BaAg2SnF8 (P2/m) by HSE06 hybrid DFT => computed band-gap energy 3.4 eV
YAgIn6 (Cmmm) by r2SCAN meta-GGA => computed band-gap energy 0.0 eV
FrGa(SO4)2 (P-3) by HSE06 hybrid DFT => computed band-gap energy 6.8 eV
Tl2SnFCl5 (I4mm) by HSE06 hybrid DFT => computed band-gap energy 3.7 eV
TlBi5S8 (Cm) by r2SCAN+rVV10 => computed band-gap energy 1.2 eV
Cs3RbPb5Po(CO3)4F4 (R3m) by PBE0 => computed band-gap energy 2.8 eV
Tl2Mn2SbSe6 (C2/m) by r2SCAN+rVV10 => computed band-gap energy 0.0 eV
Cd5TeSe4 (I-4m2) by DD-r2SCANH with spin-orbit coupling => computed band-gap energy 1.4 eV; vs lab value: CdSe0.8Te0.2 (alloy, P63mc): band gap = 1.56 eV (film, optical absorption)
Sc2FeAl4Si2 (I4/mmm) by PBEsol+DMFT => computed band-gap energy 0.0 eV
In2GaAlO6 (P-6m2), at 5 GPa by HSE06 hybrid DFT => computed band-gap energy 3.7 eV
LaRuIrAsSi (P4mm), 1 + 1 superlattice by HSE12s+SOC => computed band-gap energy 0.0 eV
AuGeAs (C2) by HSE06 hybrid DFT => computed band-gap energy 0.5 eV
Pb2SeS (P4/mmm) by DFT-LDA => computed band-gap energy 0.0 eV; vs lab value: PbS0.5Se0.5 (alloy, Fm-3m): band gap = 0.33 eV (300 K)
Cd3TeSe2 (Cc) by HSE06 hybrid DFT => computed band-gap energy 1.4 eV
Ti2Pd5Cu (I4/mmm) by DFT (PBEsol) => computed band-gap energy 0.0 eV
MgAg2GeSe4 (Aem2) by r2SCAN meta-GGA => computed band-gap energy 0.0 eV
Cd5Hg2STe6 (Cm) by evGW@r2SCAN => computed band-gap energy 1.0 eV
NbW2B4 (Immm) by r2SCAN meta-GGA => computed band-gap energy 0.0 eV
ZnAlAsS (Pca2_1), start: r²SCAN by GW (G₀W₀@r2SCAN) => computed band-gap energy 3.3 eV
gadolinite (Y2Be2FeSi2O10) by HSE06 hybrid DFT => computed band-gap energy 4.2 eV
HgP (R-3m) by HSE06 hybrid DFT => computed band-gap energy 0.3 eV
Mg2In7(0001) (P-31m), 14.6 Å film by r2SCAN+SOC => computed band-gap energy 0.0 eV
ilmenite-type CaPbO3 by HSE06 hybrid DFT => computed band-gap energy 2.9 eV
CrCoRuGa (F-43m) by HSE06 hybrid DFT => computed band-gap energy 0.2 eV